formula & symmetry & theory & hydrostatic bulk modulus [GPa] & observed \\
\hline
La2ZnO4 & Pnma & r2SCAN & 90.8 & - \\
Ca3Co2O7 & Cmc21 & r2SCAN+U & 147 & - \\
V8Ga4CN3 & P-3m1 & r2SCAN & 146 & - \\
ordered Zr$_{0.5}$Ti$_{0.5}$O$_{2}$ & P2/c & r2SCAN & 188 & Zr0.5Ti0.5O2 (columbite-type (alpha-PbO2), disordered cations, Pbcn): bulk modulus 144 GPa (ceramic, 300 K, high-pressure x-ray diffraction) \\
ordered Ba$_{0.5}$Sr$_{0.5}$Si$_{2}$O$_{2}$N$_{2}$ & P1 & r2SCAN & 91.9 & - \\
HfInCuSe$_{3}$ & Cmcm & r2SCAN & 37.0 & - \\
TiPO$_{4}$F & C2/c & r2SCAN & 52.5 & - \\
Ir$_{4}$ZrSc$_{3}$ & R$\bar{3}$m & r2SCAN & 171 & - \\